Calculated properties

In the lab, BPO4 (I-4) shows an electronic permittivity of 2.7 (tetragonal I-4, single crystal, in the basal plane, 300 K, FTIR reflectivity). Calculations on cristobalite-type BPO4 (gap: HSE06, wavelength: 589, thickness: 500) with r2SCAN with independent particles and HSE06's gap yield a spread of the onset of absorption between polarisations of 0.01 eV, an absorption coefficient at 589 nm of 0.00 per μm, a limiting solar efficiency of a film 500 nm thick of 0.0 %, an electronic permittivity by independent particles of 2.51 and a Abbe number of 104.5.